r2SCAN gives the (100) surface of Fe3PdN (Pm-3m) (ending in FePd over Fe2N and, on the other side, ending in Fe2N over FePd) a mean E_surf of 1.79 J m-2 and a mean tensile surface stress τ (in-plane average) of 2.1 N/m. PBEsol predicts that V5Fe (#65) has an electronic density of states near the Fermi level (within about 0.2 eV) of 0.952 states/eV per atom. r2SCAN gives Ti2Co3Ge (#194) a 3d-projected local density of states at the Fermi level per eV per titanium atom of 0.96, a 3d-projected local density of states at the Fermi level per eV per cobalt atom of 0.94, a 4s-projected local density of states at the Fermi level per eV per germanium atom of 0.017 and a 4p-projected local density of states at the Fermi level per eV per germanium atom of 0.27. Measurements on NdAl3(BO3)4 (R32) find a density of 4.15 g/cm³ (huntite, from lattice constants). r2SCAN gives NdAl3(BO3)4 (R32) (remark: 4f levels left out) an E_hull of 0.0 meV atom⁻¹ and a density of 4.15 g cm⁻³. In the lab, unstrained ZnO (P63mc) shows a band gap of 3.4 eV. HLE17 gives rocksalt zinc monoxide (#225) (-1.5% uniaxial strain along [111], other dimensions held) a theoretical minimum direct energy gap of 3.013 eV. r2SCAN with HSE06 band edges predicts that Vac_{F} in lithium hexafluoroarsenate(V) (LiAsF6) (#148) has a zero-phonon line (ZPL) for hole capture at q = 0 of 4.70 eV, a Franck–Condon shift for hole capture at charge 0 of 2.59 eV, a mean phonon energy ħω for hole capture at q = 0 of 51 meV, a lower bound on the electron–phonon coupling strength (Huang–Rhys S) for hole capture at defect charge 0 of 50.4, a classical activation energy for non-radiative capture of a hole by the defect with charge 0 of 0.43 eV and a PL peak position for radiative hole capture by the 0 charge state of 2.11 eV. r2SCAN predicts that BaLaSi4N7 (#186) (at 300 K) has a median mean free path Λ of thermal energy carriers of 41 nm, a median phonon group velocity (heat-carrying modes) of 3.4 km/s and a median lifetime of heat-carrying phonons of 10 ps. r2SCAN+U predicts that LiMo3O4(PO4)3 (#2) has an elastic constant C11 of 218 GPa, an elastic constant C12 of 15.3 GPa, an elastic constant C13 of 22.5 GPa, an elastic constant C22 of 86.5 GPa, an elastic constant C23 of 38.3 GPa and an elastic constant C33 of 102 GPa. HSE06 gives I-42d ZnSiAs2(110) on F-43m GaP(110) (remark: not checked against measurements) a valence band offset (ZnSiAs2 relative to GaP) of 0.38 eV and a conduction band offset (ZnSiAs2 relative to GaP) of -0.14 eV. r2SCAN gives Ni4PdPt5 (Pmmm) a density of states at the Fermi energy of 0.90 per eV per atom. r2SCAN gives LaMg2Ni9 (#166) a Wulff shape elongation of 1.05, a degree of flatness of the equilibrium particle shape of 1, a percentage of total facet area from the dominant form in the equilibrium morphology of 33 %, a weighted surface energy γ̄ (Wulff shape) of 1.78 J m-2, an E_f of a 5 nm nanoparticle of -0.010 eV per atom and an equilibrium morphology sphericity of 0.98. r2SCAN with HSE06 band edges gives H_{i} in Ca2Mg2GeSi (#99) (in the growth that favours it most) an E_form (E_F at midgap) of 0.54 eV. r2SCAN gives ZrCo4Ge6 (#121) a worst-axis ρ_0λ of 29.5 ×10⁻¹⁶ Ω m² and a current spin polarization of 19 %. r2SCAN gives HfZrBi (#129) a plasma frequency of 3.89 eV, a Fermi velocity v_F (rms) of 4.44 ×10⁵ m/s, an interconnect figure of merit ρλ of 16.5 ×10⁻¹⁶ Ω m², a smallest intraband plasma frequency of 2.38 eV, an ω_p,max of 4.46 eV and a ρ_0λ along the best axis of 13.2 ×10⁻¹⁶ Ω m². r2SCAN+rVV10 predicts that La3AuSiSe7 (#173) has a first-order pressure coefficient of the electronic gap of -21.2 meV/GPa, a theoretical bandgap volume deformation potential α_V of 1.28 eV, a theoretical hydrostatic deformation potential of the lowest direct gap (dE/d ln V) of 0.59 eV and an incompressibility K of 60.5 GPa. PET-OMat-S (machine-learned potential) predicts that YRh2Zn4 (#136) has a bulk modulus K of 105 GPa.